Task: estimate the HSE06 hybrid DFT result for hexagonal bismuth chloride (P6₃/m).
Answer: theoretical band gap 4.05 eV

Q: What does r2SCAN+rVV10 give for monoclinic KYGeS₄ (P2₁)?
A: The density is 3.14 g/cm³, the energy above competing phases is -22 meV/atom and the cohesive energy is 4.56 eV/atom.

Task: estimate the r2SCAN meta-GGA result for U2Cr2C3 (C2/m).
Answer: density 12.10 g/cm³, energy above competing phases -57 meV/atom, cohesive energy 6.07 eV/atom and states at Fermi level 0.70 per eV per atom

Task: estimate the HSE06 hybrid DFT result for monoclinic ordered GeBr₀.₅Cl₃.₅ (Pm).
Answer: theoretical least direct gap 4.35 eV

Task: estimate the G0W0 with the Bethe-Salpeter equation (from r2SCAN) result for monoclinic lithium hexatitanate (C2/m).
Answer: theoretical optical gap by G0W0 and the Bethe-Salpeter equation 4.05 eV, energy of the lowest direct exciton by G0W0 and the Bethe-Salpeter equation 4.05 eV and theoretical binding energy of the exciton that the optical gap counts 0.90 eV
In the lab, it shows a band gap of 3.52 eV (powder).

Q: What does HSE06 hybrid DFT give for tetragonal Cs₂PtI₂Cl₄ (I4/mmm)?
A: The theoretical least direct gap is 0.79 eV.

Task: estimate the r2SCAN meta-GGA result for CoPO4 (Pnma).
Answer: volume 10.9 Å³ per atom

Q: What does PET-OMAD-S (machine-learned potential) give for rhombohedral aluminum carbide?
A: The bulk modulus is 162 GPa.
Experiment gives it a bulk modulus of 233 GPa.

Task: estimate the SevenNet-0+D3(BJ) (machine-learned potential) result for MgSnO2 (I4mm).
Answer: energy of formation -1.84 eV per atom

Task: estimate the r2SCAN+D3(BJ) result for cubic ordered GaP₀.₅As₀.₅ (F4̄3m) (remark: doubtful: it includes the strain energy of another functional's geometry).
Answer: energy relative to the P-4m2 order 1.502 meV/atom

Task: estimate the r2SCAN+rVV10 result for rhombohedral cesium germanium bromide (R3m) (remark: without LO-TO splitting).
Answer: top optical phonon 156 cm⁻¹
Experimentally, CsGeBr3 (R3m) has a highest zone-centre phonon of 160 cm⁻¹ (powder, unpolarised Raman).

Task: estimate the r2SCAN meta-GGA result for tetragonal BaRu₂Sb₂ (I4/mmm).
Answer: density 7.86 g/cm³, energy above competing phases 50 meV/atom, cohesive energy 4.47 eV/atom and states at Fermi level 0.32 per eV per atom